First-principles data

| Formula | Space group | expt. | Theory | Result |
|---|---|---|---|---|
| Nb₅SiAs₂ | I4/mcm | - | r2SCAN meta-GGA | shear modulus μ 103 GPa; Young's modulus 264 GPa; Poisson coefficient 0.28; volumetric mass density 8.20 g/cm^3; bulk modulus (K) 197 GPa; universal anisotropic index 0.08 |
| rorisite (calcium chloride fluoride) | - | - | r2SCAN meta-GGA | shear modulus μ 29.6 GPa; Young's modulus 75.5 GPa; Poisson coefficient 0.28; volumetric mass density 3.06 g/cm^3; bulk modulus (K) 53.7 GPa; universal anisotropic index 1.1 |
| Mg3MoO6 | R3 | - | r2SCAN meta-GGA | shear modulus μ 79 GPa; Young's modulus 202 GPa |
| NbRhCu₄ | F4̄3m | - | r2SCAN meta-GGA | shear modulus μ 85.5 GPa; Young's modulus 225 GPa; Poisson coefficient 0.32; volumetric mass density 9.84 g/cm^3; bulk modulus (K) 206 GPa; universal anisotropic index 0.09 |
| Zn2TeSe | P3m1 | - | r²SCAN+rVV10 | shear modulus μ 26.3 GPa; Young's modulus 68.5 GPa; Poisson coefficient 0.30; volumetric mass density 5.54 g/cm^3; bulk modulus (K) 58.2 GPa; universal anisotropic index 0.26 |
| AuSn₂ | R3̄m | AuSn2 (Pbca): Young's modulus = 103 GPa (nanoindentation); AuSn2 (ε, orthorhombic, Pbca): density = 10.07 g/cm³ | r2SCAN meta-GGA | shear modulus μ 13.3 GPa; Young's modulus 37.7 GPa; Poisson coefficient 0.41; volumetric mass density 9.57 g/cm^3; bulk modulus (K) 70.4 GPa; universal anisotropic index 1.1 |
| Y₄NiMn₃O₁₂ | P1̄ | - | r²SCAN+U | shear modulus μ 81 GPa; Young's modulus 212 GPa |
| Rb₃Cu₃As₂ | R3̄m | - | r²SCAN+rVV10 | shear modulus μ 11.2 GPa; Young's modulus 29.5 GPa; Poisson coefficient 0.32; volumetric mass density 4.71 g/cm^3; bulk modulus (K) 26.8 GPa; universal anisotropic index 2.9 |
| thulium(III) nitrate | P2₁/c | - | r²SCAN+rVV10 | shear modulus μ 16.9 GPa; Young's modulus 42.6 GPa; Poisson coefficient 0.26; volumetric mass density 3.86 g/cm^3; bulk modulus (K) 26.3 GPa; universal anisotropic index 1.7 |
| ScRu₃Be₂Al₆ | P6/mmm | - | r2SCAN meta-GGA | shear modulus μ 103 GPa; Young's modulus 252 GPa |
| Ba₄Y₂Cu₅FeO₁₄ | Cmmm | - | r²SCAN+U | shear modulus μ 64.8 GPa; Young's modulus 166 GPa; Poisson coefficient 0.28; volumetric mass density 6.35 g/cm^3; bulk modulus (K) 117 GPa; universal anisotropic index 0.55 |
| Fe₅Rh | Cmmm | - | r2SCAN meta-GGA | shear modulus μ 77.8 GPa; Young's modulus 206 GPa; Poisson coefficient 0.32; volumetric mass density 8.59 g/cm^3; bulk modulus (K) 191 GPa; universal anisotropic index 0.62 |
| ordered Mg₀.₅Zn₀.₅Ag₃ | P4/mmm | - | r2SCAN meta-GGA | shear modulus μ 28.9 GPa; Young's modulus 78.9 GPa; Poisson coefficient 0.36; volumetric mass density 9.02 g/cm^3; bulk modulus (K) 96.0 GPa; universal anisotropic index 2.2 |
| Sr₂Rh₄GaAs₃ | P4̄m2 | - | r2SCAN meta-GGA | shear modulus μ 44.6 GPa; Young's modulus 119 GPa; Poisson coefficient 0.34; volumetric mass density 7.89 g/cm^3; bulk modulus (K) 120 GPa; universal anisotropic index 0.23 |
| Co₃Ni | Pm3̄m | - | r2SCAN meta-GGA | shear modulus μ 87 GPa; Young's modulus 230 GPa |
| Ge₂Te₃ | R3̄m | - | r²SCAN+rVV10 | shear modulus μ 7.6 GPa; Young's modulus 21.3 GPa; Poisson coefficient 0.40; volumetric mass density 6.36 g/cm^3; bulk modulus (K) 30.1 GPa; universal anisotropic index 8.8 |
| RuPd2Pt | P4mm | - | r2SCAN meta-GGA | shear modulus μ 97.6 GPa; Young's modulus 257 GPa; Poisson coefficient 0.32; volumetric mass density 14.5 g/cm^3; bulk modulus (K) 235 GPa; universal anisotropic index 0.23 |
| Y₄Ag₃In₂ | C2/m | - | r2SCAN meta-GGA | shear modulus μ 24.5 GPa; Young's modulus 65.1 GPa; Poisson coefficient 0.33; volumetric mass density 6.88 g/cm^3; bulk modulus (K) 63.4 GPa; universal anisotropic index 0.69 |
| BeGeAs₂ | I4̄2d | - | r²SCAN+rVV10 | shear modulus μ 59 GPa; Young's modulus 141 GPa |
| FeNiRh2 | P4/mmm | - | r2SCAN meta-GGA | shear modulus μ 90.5 GPa; Young's modulus 238 GPa; Poisson coefficient 0.31; volumetric mass density 10.4 g/cm^3; bulk modulus (K) 212 GPa; universal anisotropic index 1.7 |
| Mn₅SiB₂ | I4/mcm | - | r2SCAN meta-GGA | shear modulus μ 135 GPa; Young's modulus 317 GPa; Poisson coefficient 0.18; volumetric mass density 6.65 g/cm^3; bulk modulus (K) 162 GPa; universal anisotropic index 0.27 |
| Cr₃Si₅B | Cmcm | - | r2SCAN meta-GGA | shear modulus μ 180 GPa; Young's modulus 421 GPa |
| FeSi | Pm-3m | bulk modulus = 225 GPa (powder, experimental equation of state to 67 GPa); FeSi (P213): shear modulus = 116.5 GPa (ultrasonic interferometry with synchrotron X-rays), Young's modulus = 310 GPa; FeSi (cubic, P213): density = 6.21 g/cm³ | r2SCAN meta-GGA | shear modulus μ 138 GPa; Young's modulus 355 GPa; Poisson coefficient 0.28; volumetric mass density 6.87 g/cm^3; bulk modulus (K) 273 GPa; universal anisotropic index 0.33 |
| MgTeO₄ | P2/c | - | r²SCAN+rVV10 | shear modulus μ 88 GPa; Young's modulus 219 GPa |
| LiFeAs | P4/nmm | - | r2SCAN meta-GGA | shear modulus μ 36 GPa; Young's modulus 87 GPa |
| LaPdAuSn | P-6m2 | - | r2SCAN meta-GGA | shear modulus μ 26.0 GPa; Young's modulus 70.7 GPa; Poisson coefficient 0.36; volumetric mass density 10.1 g/cm^3; bulk modulus (K) 82.5 GPa; universal anisotropic index 0.21 |
| Y₂MoRu₃ | R3̄m | - | r2SCAN meta-GGA | shear modulus μ 47.4 GPa; Young's modulus 130 GPa; Poisson coefficient 0.37; volumetric mass density 8.78 g/cm^3; bulk modulus (K) 165 GPa; universal anisotropic index 0.60 |
| Hf₅In₂C₃ | R3̄m | - | r2SCAN meta-GGA | shear modulus μ 111 GPa; Young's modulus 268 GPa; Poisson coefficient 0.20; volumetric mass density 11.6 g/cm^3; bulk modulus (K) 151 GPa; universal anisotropic index 0.07 |
| chalcopyrite AuInTe₂ | - | - | r²SCAN+rVV10 | shear modulus μ 15.3 GPa; Young's modulus 41.9 GPa |
| CaFeO(AsO₄) | P2₁2₁2₁ | - | r²SCAN+U | shear modulus μ 47 GPa; Young's modulus 119 GPa |
| Zr2NbSi2 | P4/mbm | - | r2SCAN meta-GGA | shear modulus μ 111 GPa; Young's modulus 270 GPa; Poisson coefficient 0.22; volumetric mass density 6.20 g/cm^3; bulk modulus (K) 158 GPa; universal anisotropic index 0.16 |
| tantalum mononitride | P6₃/mmc | TaN (hcp): Young's modulus = 575.6 GPa | r2SCAN meta-GGA | shear modulus μ 249 GPa; Young's modulus 608 GPa |